Calculated properties

* tetragonal MnSb₂ (space group I4/mcm, #140): r2SCAN+SOC density of states within about 0.4 eV of the Fermi level 0.495 states/eV per atom, largest spin moment on one atom 3.758 μB, largest orbital moment on one atom, in size 0.026 μB; vs experiment: MnSb2 (Pnnm): ordered moment 2.7 μB (for Mn, 4 K, powder neutron diffraction)
* hexagonal TaNb₆C₂N₅ (space group P6̄m2, #187): TPSS density of states within about 0.4 eV of the Fermi level 0.384 states/eV per atom
* MgPd7Sb2As2 (space group C2/m): r2SCAN+SOC density of states within about 0.4 eV of the Fermi level 0.421 states/eV per atom
* trigonal ordered PtS₀.₄Se₀.₆Te (space group P3m1, #156), Bi(Te) center (site 4 of 5), on 1 of 15 sublattice sites: r2SCAN+D3(BJ) density of states within about 0.4 eV of the Fermi level 0.292 states/eV per atom
* monoclinic Y₆C₂PS₃ (space group C2/m, #12), Si(C) center, on 1 of 6 sublattice sites: r2SCAN density of states within about 0.4 eV of the Fermi level 0.166 states/eV per atom
* Au2InPd7Sn2 (space group Cm): SCAN+rVV10 density of states within about 0.4 eV of the Fermi level 0.416 states/eV per atom
* orthorhombic ordered Hf₀.₅Ti₀.₅Tl₂Al₃ (space group Fmm2, #42): rMS-RPBEl density of states within about 0.4 eV of the Fermi level 0.465 states/eV per atom
* MgAg2Zn (space group Fm-3m), Pb substituting for Mg, 1 in 8: HSE06 density of states within about 0.4 eV of the Fermi level 0.231 states/eV per atom
* trigonal Ru₁₁Rh₃ (space group P3m1, #156): r2SCAN+SOC density of states within about 0.4 eV of the Fermi level 0.920 states/eV per atom
* orthorhombic Y₂In₅Sn (space group Pbam, #55), neutral Oᵢ center, supercell of 32 atoms: HISS density of states within about 0.4 eV of the Fermi level 0.359 states/eV per atom
* Sr2CdSi (space group Amm2): r2SCAN density of states within about 0.4 eV of the Fermi level 0.655 states/eV per atom
* rhombohedral ordered YP₀.₈Sb₀.₂ (space group R3̄m, #166): HSE06 density of states within about 0.4 eV of the Fermi level 0.118 states/eV per atom